1. CoPO$_4$ (space group No. 20): r2SCAN+U max. phonon frequency 1145 cm-1, highest zone-center longitudinal optical phonon frequency 1135 cm-1, mean phonon frequency 474 cm-1, first-moment Debye temperature 910 K, maximum phonon gap 274 cm-1, ZPE 88.2 meV/atom
2. CsAuO (space group No. 139): r2SCAN+rVV10 max. phonon frequency 568 cm-1, highest zone-center longitudinal optical phonon frequency 568 cm-1, mean phonon frequency 190 cm-1, first-moment Debye temperature 365 K, maximum phonon gap 173 cm-1, ZPE 35.4 meV/atom
3. BaGdCuTe$_3$ (space group No. 63): r2SCAN+rVV10 max. phonon frequency 169 cm-1, highest zone-center longitudinal optical phonon frequency 169 cm-1, mean phonon frequency 97 cm-1, first-moment Debye temperature 187 K, maximum phonon gap 0 cm-1, ZPE 18.1 meV/atom [experimental value: Debye temperature = 183 K (calorimetric, T³ term of the low-temperature heat capacity)]
4. Ag2CdSiTeSe3 (space group Cm): r2SCAN+rVV10 max. phonon frequency 420 cm-1, highest zone-center longitudinal optical phonon frequency 420 cm-1, mean phonon frequency 143 cm-1, first-moment Debye temperature 274 K, maximum phonon gap 149 cm-1, ZPE 26.5 meV/atom
5. o-YMnO$_3$: r2SCAN+U max. phonon frequency 668 cm-1, highest zone-center longitudinal optical phonon frequency 668 cm-1, mean phonon frequency 342 cm-1, first-moment Debye temperature 656 K, maximum phonon gap 0 cm-1, ZPE 63.6 meV/atom
6. KBS$_2$O$_8$ (space group No. 130): r²SCAN max. phonon frequency 1422 cm-1, highest zone-center longitudinal optical phonon frequency 1422 cm-1, mean phonon frequency 560 cm-1, first-moment Debye temperature 1075 K, maximum phonon gap 115 cm-1, ZPE 104.2 meV/atom
7. scotlandite (PbSO$_3$): r²SCAN max. phonon frequency 1003 cm-1, highest zone-center longitudinal optical phonon frequency 1003 cm-1, mean phonon frequency 361 cm-1, first-moment Debye temperature 692 K, maximum phonon gap 210 cm-1, ZPE 67.1 meV/atom
8. KCu3S2 (space group C2/m): r²SCAN max. phonon frequency 328 cm-1, mean phonon frequency 153 cm-1, first-moment Debye temperature 294 K, maximum phonon gap 14 cm-1, ZPE 28.5 meV/atom, heat capacity per unit mass at constant volume and 298 K 0.481 kJ/(kg K)
9. Sm$_2$(CN$_2$)$_3$ (space group No. 12): r²SCAN max. phonon frequency 2251 cm-1, highest zone-center longitudinal optical phonon frequency 2249 cm-1, mean phonon frequency 576 cm-1, first-moment Debye temperature 1104 K, maximum phonon gap 675 cm-1, ZPE 107.1 meV/atom
10. β-CuI (space group No. 186): r2SCAN+rVV10 max. phonon frequency 160 cm-1, highest zone-center longitudinal optical phonon frequency 156 cm-1, mean phonon frequency 106 cm-1, first-moment Debye temperature 203 K, maximum phonon gap 0 cm-1, ZPE 19.7 meV/atom [experimental value: CuI (phase not stated): zone-centre LO phonon = 151 cm⁻¹ (40 K); CuI (zincblende, F-43m): Debye temperature = 181 K]
11. SmMoO$_4$F (space group No. 14): r²SCAN max. phonon frequency 990 cm-1, mean phonon frequency 353 cm-1, first-moment Debye temperature 677 K, maximum phonon gap 258 cm-1, ZPE 65.7 meV/atom, heat capacity per unit mass at constant volume and 298 K 0.408 kJ/(kg K)
12. TbNiIn$_2$ (space group No. 63): r²SCAN max. phonon frequency 199 cm-1, mean phonon frequency 122 cm-1, first-moment Debye temperature 233 K, maximum phonon gap 0 cm-1, ZPE 22.6 meV/atom, heat capacity per unit mass at constant volume and 298 K 0.216 kJ/(kg K)
13. spinel Ni$_2$GeO$_4$: r2SCAN+U max. phonon frequency 770 cm-1, mean phonon frequency 386 cm-1, first-moment Debye temperature 741 K, maximum phonon gap 140 cm-1, ZPE 71.8 meV/atom, heat capacity per unit mass at constant volume and 298 K 0.509 kJ/(kg K)
14. Y5Ir2O12 (space group C2/m): r²SCAN (remark: may be too low, without LO-TO splitting) max. phonon frequency 717 cm-1
15. Sc4AsTe3 (space group Cmmm): r²SCAN max. phonon frequency 254 cm-1, mean phonon frequency 147 cm-1, first-moment Debye temperature 282 K, maximum phonon gap 0 cm-1, ZPE 27.4 meV/atom, heat capacity per unit mass at constant volume and 298 K 0.298 kJ/(kg K)
16. DyNbO$_4$ (space group No. 15): r²SCAN max. phonon frequency 844 cm-1, highest zone-center longitudinal optical phonon frequency 844 cm-1, mean phonon frequency 363 cm-1, first-moment Debye temperature 697 K, maximum phonon gap 38 cm-1, ZPE 67.6 meV/atom
17. AsS$_2$ (space group No. 2): r2SCAN+rVV10 max. phonon frequency 483 cm-1, mean phonon frequency 206 cm-1, first-moment Debye temperature 395 K, maximum phonon gap 78 cm-1, ZPE 38.3 meV/atom, heat capacity per unit mass at constant volume and 298 K 0.485 kJ/(kg K)
18. Ca$_5$Pb$_9$MnSi$_9$O$_{33}$ (space group No. 174): r2SCAN+U max. phonon frequency 1074 cm-1, mean phonon frequency 389 cm-1, first-moment Debye temperature 747 K, maximum phonon gap 132 cm-1, ZPE 72.4 meV/atom, heat capacity per unit mass at constant volume and 298 K 0.358 kJ/(kg K)
19. AgC$_2$N$_3$ (space group No. 152): r2SCAN+rVV10 max. phonon frequency 2388 cm-1, mean phonon frequency 589 cm-1, first-moment Debye temperature 1129 K, maximum phonon gap 761 cm-1, ZPE 109.5 meV/atom, heat capacity per unit mass at constant volume and 298 K 0.578 kJ/(kg K)
20. Fe$_7$Ir (space group No. 229): r²SCAN max. phonon frequency 316 cm-1, mean phonon frequency 210 cm-1, first-moment Debye temperature 403 K, maximum phonon gap 0 cm-1, ZPE 39.1 meV/atom, heat capacity per unit mass at constant volume and 298 K 0.312 kJ/(kg K)
21. SrBiO$_2$Cl (space group No. 63): r²SCAN max. phonon frequency 597 cm-1, highest zone-center longitudinal optical phonon frequency 597 cm-1, mean phonon frequency 232 cm-1, first-moment Debye temperature 445 K, maximum phonon gap 25 cm-1, ZPE 43.1 meV/atom
22. HgI2-type ZnCl$_2$: r2SCAN+rVV10 max. phonon frequency 322 cm-1, highest zone-center longitudinal optical phonon frequency 319 cm-1, mean phonon frequency 174 cm-1, first-moment Debye temperature 334 K, maximum phonon gap 88 cm-1, ZPE 32.4 meV/atom
23. BiHfSnO$_6$ (space group No. 102): r²SCAN (remark: has imaginary modes; may be too low, without LO-TO splitting) max. phonon frequency 732 cm-1
24. Ca$_3$WO$_6$ (space group No. 148): r²SCAN max. phonon frequency 815 cm-1, mean phonon frequency 347 cm-1, first-moment Debye temperature 666 K, maximum phonon gap 65 cm-1, ZPE 64.6 meV/atom, heat capacity per unit mass at constant volume and 298 K 0.485 kJ/(kg K)
25. B1 KF: r²SCAN max. phonon frequency 324 cm-1, highest zone-center longitudinal optical phonon frequency 324 cm-1, mean phonon frequency 166 cm-1, first-moment Debye temperature 318 K, maximum phonon gap 0 cm-1, ZPE 30.9 meV/atom [experimental value: zone-centre LO phonon = 326 cm⁻¹ (cubic), Debye temperature = 336 K (from elastic constants at 4.2 K)]
26. Si(SO4)2 (space group C2/m): r2SCAN+rVV10 max. phonon frequency 1449 cm-1, highest zone-center longitudinal optical phonon frequency 1448 cm-1, mean phonon frequency 567 cm-1, first-moment Debye temperature 1088 K, maximum phonon gap 165 cm-1, ZPE 105.5 meV/atom
27. Ge$_3$AsP$_2$ (space group No. 12): r2SCAN+rVV10 max. phonon frequency 382 cm-1, highest zone-center longitudinal optical phonon frequency 380 cm-1, mean phonon frequency 220 cm-1, first-moment Debye temperature 422 K, maximum phonon gap 23 cm-1, ZPE 41.0 meV/atom
28. Cu$_2$CoSnSe$_4$ (space group No. 121): r²SCAN (remark: may be too low, without LO-TO splitting) max. phonon frequency 253 cm-1
29. LaPdIn (space group No. 189): r²SCAN max. phonon frequency 169 cm-1, mean phonon frequency 95 cm-1, first-moment Debye temperature 182 K, maximum phonon gap 13 cm-1, ZPE 17.6 meV/atom, heat capacity per unit mass at constant volume and 298 K 0.204 kJ/(kg K) [experimental value: Debye temperature = 195 K (hexagonal ZrNiAl-type, ceramic, calorimetric, low-temperature specific heat)]
30. La$_4$MnOSe$_6$ (space group No. 186): r²SCAN max. phonon frequency 365 cm-1, highest zone-center longitudinal optical phonon frequency 363 cm-1, mean phonon frequency 137 cm-1, first-moment Debye temperature 262 K, maximum phonon gap 116 cm-1, ZPE 25.4 meV/atom
31. SrTaO2N (space group Cc): r²SCAN max. phonon frequency 1017 cm-1, highest zone-center longitudinal optical phonon frequency 1017 cm-1, mean phonon frequency 323 cm-1, first-moment Debye temperature 619 K, ZPE 60.0 meV/atom
32. C$_{12}$H$_{26}$Cl$_2$N$_2$O$_2$ (space group No. 2): r2SCAN+rVV10 max. phonon frequency 3431 cm-1, highest zone-center longitudinal optical phonon frequency 3431 cm-1, mean phonon frequency 1305 cm-1, first-moment Debye temperature 2503 K, maximum phonon gap 1287 cm-1, ZPE 242.7 meV/atom